Values from experiment

Q: What conventional cell volume has been measured for Cs2S (Pnma, 12 atoms per cell, diffraction)?
A: 479.1 Å³, or 39.93 Å³ per atom.